Simulation summary

Crystal, Space group, System, Theory, Remark, Result, experiment
YMg3Pd, P21/m, -, r²SCAN, "metallic, and in good metals electrons carry most of the heat", "bulk modulus divided by modulus of rigidity 2.56; P-wave velocity VP 4.54 km/s; transverse speed of sound 2.30 km/s; average speed of sound 2.58 km/s; Debye temperature θD 273 K; κL,min 0.64 W/(m K)", -
Al3BN2P2, P-4m2, +0.8% biaxial strain in the (001) plane, HSE06, -, minimum optical phonon frequency ω_min at the Γ point (imaginary modes negative) 185.3 1/cm, -
Li2BaSnSe4, Ama2, -, HSE06+D3, -, computed minimum direct band gap 3.09 eV; computed energy gap including spin-orbit interaction 2.68 eV; volumetric mass density 4.64 g/cm^3; energy relative to the most stable decomposition products 21 meV atom⁻¹, "Li2BaSnSe4 (I-42m): band gap = 2.18 eV (powder); Li2BaSnSe4 (tetragonal, I-42m): band gap = 2.18 eV"
cubic ThO2(111) covered by rhombohedral Al2O3(0001), -, -, r²SCAN+rVV10, -, work of interfacial separation 1.36 J/m²; minimum distance across the interface d_min 1.84 Å; interfacial dipole energy 0.491 eV, -
Ti4RhIr, P4/mmm, -, r²SCAN, -, Ti 3d PDOS at EF (states/eV/Ti atom) 0.39; Rh 4d PDOS at EF (states/eV/Rh atom) 0.15; Ir 5d PDOS at EF (states/eV/Ir atom) 0.11, -
RbCaFe2I8, P1, -, r²SCAN+U+rVV10, -, average QTAIM charge of Rb 0.88 e; average QTAIM charge of Ca 1.52 e; average QTAIM charge of Fe 1.09 e; average QTAIM charge of I -0.57 e, -
cubic AlSb(110) covered by cubic Y3Al5O12(110), -, -, r²SCAN+rVV10, -, minimum distance across the interface d_min 1.76 Å, -
VS, Cmcm, T = 600 K, r²SCAN, -, median phonon mean free path for heat conduction 21 nm; median velocity of the phonons responsible for heat conduction 3.6 km/s; median τ of heat-carrying phonons 5.3 ps, -
hexagonal AlN(0001)A covered by orthorhombic IrSi(010), -, -, r²SCAN+rVV10, -, minimum distance across the interface d_min 1.74 Å; interfacial dipole energy -0.22 eV, -
Ba3TiO5, I4/mcm, -, r²SCAN shifted to the HSE06 gap, -, refractive index at 589 nm (E ⊥ c) 1.98; index of refraction for c-polarized light (589 nm) 2.00, -
YAgSb2, P4/nmm, -, r²SCAN, -, free-carrier plasma energy without interband screening 4.53 eV; lowest principal unscreened plasma frequency 1.85 eV; lowest plasmon energy ħω_pl 14.87 eV; solar absorptance αs (opaque) 46 %; daylight transmission at 10 nm thickness 28 %; energy width ΔE of the hyperbolic window 0.49 eV, -
CaBi2F11, Ibam, -, r²SCAN, -, Im ε_inter at ħω = 3 eV 0.89; Im ε_inter at ħω = 5 eV 0.35, -
In6N2P3Sb, Pm, -, OFR2, -, optical reflectivity at a wavelength of 589 nm 30.72 %; real refractive index (589 nm) 3.171; Im(ñ) at 589 nm 0.955; real refractive index (193 nm) 1.405; Im(ñ) at 193 nm 2.361, -
Cu3Ag2Zn4, C2/m, -, r²SCAN, -, reflectance dip wavelength 410 nm; reflectivity at the dip 54 %, -
BeB2O4, Pc, "gap: HSE06, wavelength: 589, thickness: 500", "r²SCAN with independent particles and HSE06's gap, at 589 nm", -, refractive index at 589 nm (for photon energies below the direct gap) 1.68; birefringence at 589 nm (if below the direct band gap) 0.005, -
Zr2In, P63/mmc, -, PET-OMAD-S (machine-learned potential), -, volume per atom 22 Å³/atom, -